Simulation summary

We ran r2SCAN meta-GGA on B-site C in W₂NiB₂ (space group Immm) (1 out of 14) and found that its lattice constant a is 3.184 Å, its lattice constant b is 4.538 Å, its lattice constant c is 7.061 Å, its mean distance from the doped site to its nearest neighbour is 1.763 Å and its change in volume per atom is -0.276 %.
Experiment gives unstrained PbCl2 (cotunnite, Pnma) a density of 5.98 g/cm³. When PbCl₂ (space group P2₁/m) ((100) in-plane biaxial strain of +1%) is calculated with HSE06 hybrid DFT, the lattice constant a is 5.529 Å, the lattice constant b is 4.608 Å, the lattice constant c is 7.647 Å, the density is 5.018 g/cm³, the mean distance to the nearest neighbour is 2.891 Å and the shortest distance from Pb to its first shell of neighbours is 2.886 Å.
When HfNiGa (space group P6̄2m) is calculated with r2SCAN meta-GGA, the lattice constant a is 6.819 Å and the lattice constant c is 3.388 Å.
In experiments on CrCl3 (C2/m), a = 5.96, b = 10.319, c = 6.116 Å (monoclinic, powder, 293 K, neutron diffraction, on the paper's own axes). We ran rev-vdW-DF2 on monoclinic CrCl₃ and found that its lattice constant a is 5.967 Å, its lattice constant b is 10.330 Å, its lattice constant c is 6.083 Å and its cell angle β is 108.49 degrees.
We ran DFT (PBEsol) on Ge-site Be in L12 Fe₃Ge (1 out of 8) and found that its lattice constant a is 3.572 Å, its mean distance from the doped site to its 12 nearest neighbours is 2.483 Å and its change in volume per atom is -0.989 %.
As measured, WGe2 (MoSi2 type, I4/mmm) has a = 3.32, c = 8.192 Å (Ge-rich limit of homogeneity range, quenched from 77 kbar synthesis, X-ray powder diffraction). As measured, unstrained WGe2 (MoSi2 type, I4/mmm) has a density of 12.1 g/cm³ (X-ray density, Ge-rich limit of homogeneity range, X-ray powder diffraction). We ran r2SCAN meta-GGA on WGe₂ (space group I4/mmm) ((001) in-plane biaxial strain of +2%) and found that its lattice constant a is 3.389 Å, its lattice constant c is 8.114 Å, its density is 11.72 g/cm³, its mean distance to the nearest neighbour is 2.666 Å, its shortest distance from W to its first shell of neighbours is 2.734 Å and its longest distance from W to its first shell of neighbours is 2.741 Å.
We ran HSE06+D3 on Bi₂Sb₄SeTe₈ (space group Cm) and found that its lattice constant a is 22.23 Å, its lattice constant b is 4.275 Å, its lattice constant c is 11.39 Å, its density is 6.837 g/cm³, its mean distance to the nearest neighbour is 2.973 Å and its β of the conventional cell is 115.9 °.
We ran r2SCAN meta-GGA on Rb4SeTe (space group R-3m) and found that its lattice constant a is 5.872 Å, its lattice constant c is 28.76 Å, its density is 3.182 g/cm³, its mean distance to the nearest neighbour is 3.527 Å and its mean distance from Rb to its 4 nearest neighbours is 3.597 Å.
We ran DFT (PBEsol) on CoPt₃Ni₃ (space group Imm2) and found that its lattice constant a is 2.649 Å, its lattice constant b is 3.581 Å, its lattice constant c is 18.59 Å, its density is 15.44 g/cm³, its mean distance to the nearest neighbour is 2.495 Å and its shortest distance between two atoms is 2.381 Å.
Measurements on LiReO3 (R3c) find a = 5.096, c = 13.4 Å (LiNbO3 type, X-ray powder diffraction). When LiNbO3-type LiReO₃ is calculated with r2SCAN meta-GGA, the lattice constant a is 5.065 Å and the lattice constant c is 13.47 Å.
When Mn₂Fe₃Co (space group P3m1) is calculated with DFT (PBEsol), the lattice constant a is 3.939 Å and the lattice constant c is 4.824 Å.
When Zr3AlO (space group Cmcm) is calculated with r2SCAN meta-GGA, the lattice constant a is 3.389 Å, the lattice constant b is 11.43 Å and the lattice constant c is 8.901 Å.